Simulation summary

HSE run on chalcopyrite AlAgSe2 finished: formation energy = -0.78 eV per atom
r²SCAN with HSE06 band edges run on CuY3GeS7 [P63], V_Ge, at the chemical potential limit most favorable to the defect (remark: further charges may be stable) finished: formation energy with Fermi level at valence band top (charge +2) = 0.50 eV, formation energy with Fermi level at valence band top (charge +1) = 1.53 eV, formation energy with Fermi level at valence band top (charge 0) = 2.67 eV, formation energy with Fermi level at valence band top (charge -2) = 5.13 eV, formation energy with Fermi level at valence band top (charge -4) = 8.47 eV
r²SCAN+rVV10 run on CuFeAg2P2O8 [P-4], under uniaxial strain of +1.5% in the [001] direction finished: net magnetic moment = 0.36 μB per atom
r²SCAN+rVV10 run on vacancy-ordered double perovskite Cs2TeBr6 [Fm-3m] finished: bulk modulus = 15 GPa [measured: bulk modulus 14 GPa (powder, synchrotron X-ray diffraction to 10.3 GPa in neon)]
r²SCAN + SOC run on Bi2Se2S [R-3m] (remark: The undoped crystal's own electrons and holes change the coefficient by 10 μV/K or more up to 10¹⁸ per cm³ at 300 K, up to 10¹⁹ at 600 K and up to 10²⁰ at 900 K, and the second set's often at heavier doping and lower temperature too. Those values, of which some even have their sign reversed, hang on the gap, and on giving electrons and holes the same relaxation time. r2SCAN usually makes a gap too narrow. HSE06 gives these bands a gap of 0.13 eV) finished: undoped conductivity over relaxation time (300 K) = 0.16 ×10¹⁸ per Ω m s, undoped conductivity over relaxation time (600 K) = 0.76 ×10¹⁸ per Ω m s, undoped conductivity over relaxation time (900 K) = 2.1 ×10¹⁸ per Ω m s
r²SCAN+rVV10 run on C12H4Br4O2 [P21/c] finished: distance to the next valence band = 0.00 eV
r²SCAN with HSE06 band edges run on CaSi2O5 [P-1], Cl_O, 2i site at (0.07, 0.2, 0.39), under the growth conditions most favorable for the defect finished: formation energy with Fermi level in mid gap = 2.04 eV
r²SCAN with HSE06 band edges run on tetragonal SiS2 [I-42d], interstitial S, in the growth that favours it most finished: formation energy with Fermi level at valence band top (charge +3) = 1.08 eV, formation energy with Fermi level at valence band top (charge +2) = 0.12 eV, formation energy with Fermi level at valence band top (charge +1) = 0.71 eV, formation energy with Fermi level at valence band top (charge 0) = 1.36 eV, formation energy with Fermi level at valence band top (charge -2) = 8.53 eV
r²SCAN run on iron aluminum boride Fe6Al2B [P-62m], Al_Fe^{×} (14-fold site), relative to the pure elements, supercell of 27 atoms finished: formation energy = 0.30 eV
r²SCAN+rVV10 run on C16H13FN2O6 [P21] finished: volume = 9.3 Å³ per atom
r²SCAN run on Hf4SnC2Te [P-6m2] finished: absorption of a small sphere in water (400 to 700 nm) = 17 μm²/μm³, absorption of a small sphere in water (700 to 1350 nm) = 6.0 μm²/μm³
r²SCAN run on intermetallic PtZn2Ga [Fm-3m] finished: theoretical band gap = 0.00 eV
r²SCAN + SOC run on gallium tantalum oxide GaTaO4 [Cmmm], electron transport finished: highest power factor over relaxation time (with a coefficient of at least 100 microvolt per K, 600 K) = 13 ×10¹⁰ W/(m K² s)
HSE run on Sc5Pd2Au [I4/mcm], Zr substituting for Sc (12-fold site), 1 in 20 finished: substitution energy = 0.53 eV
r²SCAN run on titanium carbide Ti8C5 [R-3m] finished: highest phonon frequency = 701 cm-1, mean phonon frequency = 397 cm-1, Debye temperature of the mean phonon frequency = 762 K, widest phonon gap = 93 cm-1, zero point energy = 73.9 meV/atom, isochoric specific heat at 298 K = 0.536 J/(g K)
r²SCAN with HSE06 band edges run on magnesium aluminum titanium oxide MgAl2TiO6 [R3], Si_Al, 3a position with (x, y, z) = (0, 0, 0.21) finished: unpaired electrons (charge +1) = 0.00, unpaired electrons (charge 0) = 1